Computed values

## Cd2AsCl (Pmma)
r²SCAN+rVV10 results
volume: 28.6 Å3/atom

## Hg₄SnS₄Te (#160)
AM05 results
volume: 22.3 Å3/atom

## ordered In₀.₅Ga₀.₅P₀.₅Sb₀.₅ (#6)
PBEsol results
volume: 26.8 Å3/atom

## delta-MoN (P63mc)
vdW-DF3-opt2 results
volume: 10.0 Å3/atom
observed: volume 10.01 Å³/atom (diffraction)

## ordered PtGe₀.₂₅Si₀.₇₅ (#6)
r2SCAN results
volume: 15.4 Å3/atom

## Nb₅Mo₃ (#123), (100) plane strained biaxially by -2%
r2SCAN results
volume: 16.6 Å3/atom

## Na2ScTiSe4 (P2/m)
r2SCAN results
volume: 22.1 Å3/atom

## La₂MgZn₄Si₃ (#115)
r2SCAN results
volume: 19.2 Å3/atom

## Ag₃PS₄ (#31), (001) plane strained biaxially by +1%
r2SCAN results
volume: 21.6 Å3/atom
observed: unstrained Ag3PS4 (Pmn21): volume 21.32 Å³/atom (diffraction)

## CaCu₂O₄ (#88)
r2SCAN results
volume: 10.9 Å3/atom

## NpGeI₆ (#12)
r²SCAN+rVV10 results
volume: 40.5 Å3/atom

## Tl₂(CN₂)₃ (#167)
HSE06 results
volume: 15.5 Å3/atom

## Au₂PdInSb (#156)
SG4 results
volume: 21.0 Å3/atom

## CsCrPuO₆ (#74)
r2SCAN results
volume: 15.3 Å3/atom

## Ca₂MoO₄F (#12)
r²SCAN+U results
volume: 11.9 Å3/atom

## ZrRu₃C (#221)
r2SCAN results
volume: 13.5 Å3/atom

## SrPt₂B₂C (#139)
r2SCAN results
volume: 13.4 Å3/atom

## Pt6AgSb (Fm-3m)
r2SCAN results
volume: 16.1 Å3/atom

## LaPt6Ga4 (P-6m2)
r2SCAN results
volume: 16.8 Å3/atom

## Mg2ZnCdS4 (I-4)
MACE-MPA-0 (machine-learned potential) results
volume: 23.1 Å3/atom

## Ba2LaTaO6 (R-3)
r2SCAN results
volume: 16.2 Å3/atom

## Ni₃Pd₃Sn₂ (#11), (2,2) superlattice
MACE-MPA-0 (machine-learned potential) results
volume: 14.8 Å3/atom

## C₁₆H₁₄IN₃S₂ (#1)
rVV10 results
remark: doubtful: the cell isn't fully relaxed
volume: 11.2 Å3/atom

## LaYRh₂In₄ (#12), (2,2) superlattice
r2SCAN results
volume: 22.5 Å3/atom

## Ta₄Pt₅Pd (#123), uniaxially strained by +1.5% along [100]
PBEsol results
volume: 15.8 Å3/atom

## FeAlSb (#139)
r²SCAN+rVV10 results
volume: 18.4 Å3/atom

## CaMn₁₆O₃₂ (#6)
r²SCAN+U results
volume: 11.1 Å3/atom

## MgBeZn₂Te₄ (#160)
MACE-MPA-0 (machine-learned potential) results
volume: 29.2 Å3/atom

## TaMoIrPt (#47)
r2SCAN results
volume: 15.4 Å3/atom

## Fe7Ga (I4/mmm)
r2SCAN results
volume: 11.8 Å3/atom

## ordered In₀.₅Al₀.₅P (#160)
r²SCAN+D3(BJ)+SOC results
volume: 22.7 Å3/atom

## CoCuO₃ (#12)
PBEsol results
volume: 9.5 Å3/atom